SnN2 (space group Pa-3) by DFT-r2SCAN → shear modulus 158 GPa, Young's modulus 379 GPa, negative ratio of transverse to axial strain 0.20, ρ_calc 7.40 g/cm^3, K 211 GPa, A^U 0.01; vs measured: bulk modulus = 219 GPa
Zr3Si(100) (P42/n)/Sr2ZnN2(001) (I4/mmm) interface by r2SCAN+rVV10 → minimum distance across the interface d_min 2.05 Å, interface dipole 2.59 eV
Ti3TaN4 (space group Pm-3m) by DFT-r2SCAN → volume-normalized absorption cross section of a small nanosphere in water (400–700 nm) 50 μm²/μm³, volume-normalized absorption cross section of a small nanosphere in water (700–1350 nm) 0.97 μm²/μm³
zinc hexafluorosilicate (space group R-3, rhombohedral) by DFT-r2SCAN → net magnetization 0.00 μB/atom